According to DFT (r2SCAN), In5AlP4Sb2 (space group Cm) (-0.5% uniaxial strain along [010]) has a cell length a of 22.26 angstrom, a b-axis length of 4.264 angstrom, a lattice constant c of 7.417 angstrom, a mass density of 4.839 g/cc, a mean nearest-neighbour distance of 2.544 angstrom and a d<sub>min</sub>(Sb–first shell) of 2.633 angstrom.

According to hybrid DFT (HSE06), beta-Li<sub>3</sub>O<sub>4</sub>Ta (-1% uniaxial strain parallel to [100]) has a cell length a of 8.409 angstrom, a b-axis length of 8.533 angstrom, a lattice constant c of 9.282 angstrom, a mass density of 5.939 g/cc, a mean nearest-neighbour distance of 1.974 angstrom and a d<sub>min</sub>(Li–first shell) of 2.030 angstrom. When Li3O4Ta (C2/c) is measured, a = 8.508, b = 8.516, c = 9.338 Å (diffraction, on the paper's own axes).

According to DFT (r2SCAN), C substituting for N (site 2 of 4) in Ga2Al5N7 (space group Imm2) (14.3% C) has a cell length a of 3.088 angstrom, a b-axis length of 22.05 angstrom, a lattice constant c of 4.509 angstrom, an average nearest-neighbor distance at the 4-coordinate dopant site of 2.007 angstrom and a lattice volume change on a per-atom basis of 2.558 %.